MACE-MPA-0 (machine-learned potential) run on ZnSe finished: average volume per atom = 23.7 A^3/atom [experiment: volume 22.76 Å³/atom (diffraction)]
r²SCAN run on WS2 grown at 900 °C (anion share 0.8) with Nb at a doping level of 10^17 cm⁻³ finished: log10 of the p-type carrier density in 1/cm³ = 16.80, acceptor transition level relative to the VBM = 0.110 eV, supersaturation of the dopant = -1.53 eV